Simulation summary

InScGe2O7 (C2/m)
functional: revPBE0
computed minimum direct energy gap: 5.595 eV
median of the energy distribution of optical transitions: 11.66 eV

cubic Mg2HfO4 (Fd-3m), 16 GPa
functional: DD-PBE0
computed minimum direct energy gap: 7.875 eV

tetragonal Cd2SnSiP4 (I-42m), at the lattice parameters of Cd2SnSiAs4
functional: HSE06
computed minimum direct energy gap: 0.420 eV

rhombohedral KCuCl2 (R-3m), +1% (0001) biaxial strain
functional: rSCAN
computed minimum direct energy gap: 3.546 eV

monoclinic ordered Mg0.25Zn0.75O(010) (P21/m), 7.5 Å slab
functional: r²SCAN
computed minimum direct energy gap: 0.836 eV
experiment: Mg0.25Zn0.75O (alloy, wurtzite, P63mc): band gap = 3.8 eV (film, 300 K, optical absorption)

monoclinic Br2ICl (C2/m), -1.5% (001) biaxial strain
functional: rVV10
remark: doubtful: it relaxed to a cell whose proportions differ from the given one's by over 8%
computed minimum direct energy gap: 0.932 eV

orthorhombic SiC (Imm2), +1.5% (001) biaxial strain
functional: r²SCAN
computed minimum direct energy gap: 1.882 eV
experiment: unstrained SiC (3C, F-43m): smallest direct gap = 5.8 eV (X5v-X1c critical point transition, assigned with band calculation, reflectivity)

Ga3AlAs3Sb (R3m), +3.6% shear strain between [0001] and [1-100]
functional: r²SCAN
computed minimum direct energy gap: 0.301 eV

triclinic As4S3O (P1), +3% (001) biaxial strain
functional: r²SCAN+D3(BJ)
computed minimum direct energy gap: 0.569 eV

hexagonal BaHSBr (P63mc)
functional: HSE06
computed minimum direct energy gap: 5.117 eV

trigonal Ti2Si3C5 (P3m1), at the lattice parameters of W2Si3C5
functional: evGW0@r²SCAN
computed minimum direct energy gap: 1.067 eV

tetragonal LuSbO4 (I41/a), at the lattice parameters of LaSbO4
functional: r²SCAN
computed minimum direct energy gap: 2.448 eV

tetragonal Sr2AlSbO6 (I4/m)
functional: GGA-PBEsol
computed minimum direct energy gap: 2.423 eV

triclinic CuAlCOCl4 (P-1), uniaxially strained by +1% along [100], zero transverse strain
functional: ωB97X
remark: doubtful: the cell may not be fully relaxed
computed minimum direct energy gap: 10.84 eV

HfZr3S3Se5 (Cm), +1.5% shear strain between [010] and [100]
functional: HSE06+D3
computed minimum direct energy gap: 1.223 eV
total energy per atom referenced to zero strain: 0.225 meV atom⁻¹
shear stress τ: 0.116 GPa

rhombohedral Sr2HgO3 (R-3m)
functional: LDA
computed minimum direct energy gap: 2.501 eV

orthorhombic ScOF (Pnma)
functional: HSE06
computed minimum direct energy gap: 7.101 eV

Pb2Sn2SeTe3 (C2/m), (010) surface, 8.9 Å film
functional: HISS
computed minimum direct energy gap: 1.204 eV

cubic RbTaO3 (Pm-3m), at the lattice parameters of KTaO3
functional: LDA
computed minimum direct energy gap: 2.522 eV

rhombohedral Na4BaSb2 (R-3m), at the lattice parameters of Na4BaAs2
functional: GW (G₀W₀@PBEsol)
computed minimum direct energy gap: 1.835 eV

Bi2STeBr2 (P3m1), on the lattice of Bi2STeCl2
functional: DD-RSH-CAM
computed minimum direct energy gap: 1.774 eV

Ge2Si3 (Cm)
functional: r²SCAN
computed minimum direct energy gap: 1.058 eV

tetragonal Hf2GeN4 (I-42d), uniaxially strained by -1.2% along [001]
functional: HSE06
computed minimum direct energy gap: 2.695 eV
total energy per atom referenced to zero strain: 1.564 meV atom⁻¹
uniaxial stress (tension positive): -3.334 GPa

orthorhombic Br (Cmce), 4 GPa
functional: HSE06+D3
computed minimum direct energy gap: 2.833 eV
hole effective mass (harmonic mean over directions): 0.445 m0

NaCdF3 (R3c), -1% uniaxial strain along [11-20]
functional: HSE06
computed minimum direct energy gap: 5.527 eV
median of the energy distribution of optical transitions: 15.09 eV
total energy per atom referenced to zero strain: 0.289 meV atom⁻¹
uniaxial stress (tension positive): -0.529 GPa

tetragonal ordered Si0.25Ge0.75O2 (P-4), (001) plane strained biaxially by +2.4%, remaining dimensions unchanged
functional: r²SCAN50
computed minimum direct energy gap: 10.03 eV
total energy per atom referenced to zero strain: 3.126 meV atom⁻¹
avg. in-plane stress (+ = tension): 1.277 GPa

orthorhombic La3NbO7 (Cmcm), +1.2% shear deformation between [001] and [100]
functional: r²SCAN
computed minimum direct energy gap: 3.470 eV

As3AuO6 (C2/m), at 2 GPa
functional: GGA-PBEsol
remark: doubtful: the gap is so narrow that the bands may be crossed or inverted
computed minimum direct energy gap: 1.485 eV

HgZn4Se2Te3 (R3m), +2.4% uniaxial strain along [11-20]
functional: GW (G₀W₀@r²SCAN)
computed minimum direct energy gap: 0.617 eV

orthorhombic Cd2Mg2S3Se (Pmm2), 1 GPa
functional: HSE06
computed minimum direct energy gap: 2.875 eV

cubic ordered Ga0.75Al0.25As (P-43m), at the lattice parameters of Ga3AlP4
functional: r²SCAN
computed minimum direct energy gap: 1.601 eV
experiment: Ga0.75Al0.25As (alloy, F-43m): band gap = 1.81 eV (film, 300 K, direct, reflectivity)

orthorhombic KO2Cl (Cmcm)
functional: HISS+SOC
computed minimum direct energy gap: 5.666 eV